Computed values

BaPd2InAl (space group P4/nmm)
functional: r²SCAN
atomic volume: 22.9 Å^3/atom

Cu1 Ir1 La2 (space group P4/mmm, no. 123)
functional: r²SCAN
unscreened Drude plasma energy: 4.80 eV
minimum unscreened plasma energy over polarizations: 4.14 eV
lowest-energy plasmon: 10.89 eV
solar absorptivity of the opaque material: 43 %
luminous transmittance T_lum for a 10 nm thin film: 21 %
spectral extent of optical hyperbolicity: 0.00 eV

EuFe2Br8 (space group C2/m)
functional: r2SCAN+U+rVV10 shifted to the HSE06 gap
calculated absorption onset relative to the band gap: 0.00 eV
threshold energy for direct absorption of 10 per micrometer: 1.25 eV
ideal solar conversion efficiency of a 0.5 micron thick PV cell without phonon-assisted absorption: 26.2 %

Mn2 Pt1 Sc3 (space group P4/mmm, no. 123)
functional: HSE06
total magnetic moment per atom: 1.27 μB/atom

In2 Se5 Ti1 (space group P-1, no. 2)
functional: HSE06
calculated electronic band gap: 0.96 eV

Br4 Cs2 Mg1 (space group I4/mmm, no. 139)
functional: r2SCAN+rVV10
calculated E_g (direct): 4.75 eV

C2 Mo1 Nd2 (space group P4_2/mnm, no. 136)
functional: r²SCAN
average Bader charge of Nd: 1.31 e
average Bader charge of Mo: 0.80 e
average Bader charge of C: -1.72 e

Ni2 Sn1 Y2 (space group Immm, no. 71)
functional: r²SCAN
worst-axis resistivity scaling figure of merit ρ_0 × λ: 22.2 ×10⁻¹⁶ Ω m²

C14H28CoN2O12 (space group P-1, no. 2), (0 1 1)-oriented surface, HO2-terminated, with H beneath
functional: r2SCAN+U+rVV10
outward shift δz of outer O atoms with respect to mid-slab: 0.00 Å
outward shift δz of outer H atoms with respect to mid-slab: -0.05 Å

orthorhombic tantalum(V) nitride
functional: GGA-PBEsol
E_f: -1.16 eV atom⁻¹
experiment: formation enthalpy -849.8 kJ/mol (powder, high-temperature oxide melt drop solution calorimetry)

Al2 La1 Zn2 (space group I4/mmm, no. 139)
functional: r²SCAN
formation energy E_f of the most favorable swap defect between two different elements: 0.26 eV

C10H16N2O7 (space group P1, no. 1), Vac_H center, 1a position with (x, y, z) = (0.67, 0.71, 0.48)
functional: r2SCAN+rVV10 with HSE06 band edges
remark: further charges may be stable
(+1/−1) charge transition level above the VBM: 1.44 eV
(+1/−1) charge transition level below the CBM: 2.70 eV

Cr2 Cs1 F11 Sr2 (space group I4/mmm, no. 139)
functional: HSE06
largest magnitude of the magnetisation integrated over one Cr-centred atomic sphere: 2.39 μ_B

Au1 Bi1 Cl6 Tl2 (space group P1, no. 1)
functional: r2SCAN + SOC
r2SCAN+SOC band gap: 2.36 eV

aluminogermanate sodalite Na4Al3Ge3O12Br
functional: r²SCAN
C11: 80.5 GPa
C12: 44.6 GPa
C44: 31.1 GPa

Hf2 Mg1 S4 (space group C2/m, no. 12)
functional: HSE06
calculated electronic band gap: 0.00 eV